Compound, Symmetry, Case, Theory, Remark, Result, experiment
Hf4C2Te, R-3m, -, r²SCAN, -, energy width ΔE of the hyperbolic window 0.05 eV; mean imaginary part of the interband dielectric function from 800 to 2500 nm 28, -
Ca6CBi2, Fm-3m, "temperature: 900, bands: hse06, carriers: electrons, doping: 19", "AMSET without the carriers' screening of phonons (r2SCAN's bands fitted to HSE06's, with spin-orbit coupling)", -, "S (AMSET, n_e = 10¹⁹ cm⁻³, T = 900 K) -375 uV/K; AMSET-calculated power factor (PF) at 900 K, maximised over electron concentration 36.0 μW/(cm K²); (S²σ)_max along the best-performing axis (n-type, T = 900 K, AMSET) 36.0 μW/(cm K²); thermoelectric power factor (PF) anisotropy ratio, best/worst axis, with electron doping optimised for the best axis (AMSET, T = 900 K) 1.0; peak n-type ZT at 900 K with an assumed lattice thermal conductivity 0.85", -
Na2Zn3(SeO3)4·2H2O, C2/c, -, r2SCAN+rVV10 shifted to the HSE06 gap, -, long-wavelength refractive index 1.75; high-frequency dielectric constant ε_∞ 3.05; refractive index at 589 nm 1.77; long-wavelength refractive-index anisotropy 0.093; double refraction for 589 nm light 0.098; reciprocal dispersive power 40, -
hcp Ni, -, sheared by +2.25% between the [0001] and [1-100] axes, r²SCAN, -, magnetization M 0.70 μ_B/atom, "unstrained Ni (fcc, Fm-3m): saturation moment per atom 0.61 μB (298 K)"
Zr3N4(100) covered by NbSb2(10-1), -, -, r2SCAN+rVV10, this method failed a lab check: work of separation, ideal work of separation 1.05 J m-2, -
rhombohedral BiBa2SbO6, -, -, r²SCAN, -, V/N 15.7 Å³ per atom, volume 15.66 Å³/atom (diffraction)
CaRh3Sn2, P6/mmm, -, r²SCAN, -, energy width ΔE of the hyperbolic window 0.00 eV; mean imaginary part of the interband dielectric function from 800 to 2500 nm 22, -
A15 IrNb3, -, -, HSE06, -, magnetization M 0.00 μ_B/atom, -
AuTaTe5, Cmcm, -, r2SCAN+rVV10, -, worst-axis resistivity scaling figure of merit ρ_0 × λ 229 ×10⁻¹⁶ Ω m², -
KHF2, R-3m, -, HSE06+BSE, -, binding energy E_bind of the lowest momentum-direct exciton 2.547 eV; E_X (lowest bright state) 6.636 eV; index of refraction at 589 nm (excitons included) 1.373, "KHF2 (I4/mcm): refractive index 1.354 (single crystal, at 589 nm, in the basal plane)"
TaAl3N4, P63/mmc, -, "r2SCAN, Reuss's bound at 300 K", -, bulk modulus (Reuss bound) at room temperature calculated with r²SCAN 287.0 GPa, -
La2OTe2, Ibam, -, r2SCAN + spin-orbit coupling, "The undoped crystal's own electrons and holes change the coefficient by 10 μV/K or more up to 10¹⁸ per cm³ at 600 K and up to 10¹⁹ at 900 K, and the second set's often at heavier doping and lower temperature too. Those values, of which some even have their sign reversed, hang on the gap, and on giving electrons and holes the same relaxation time. r2SCAN usually makes a gap too narrow. HSE06 gives these bands a gap of 0.59 eV", intrinsic thermopower at room temperature with a scattering rate proportional to the density of states -130 uV/K; intrinsic thermopower at 600 K with a scattering rate proportional to the density of states -125 uV/K; intrinsic thermopower at 900 K with a scattering rate proportional to the density of states -128 uV/K, -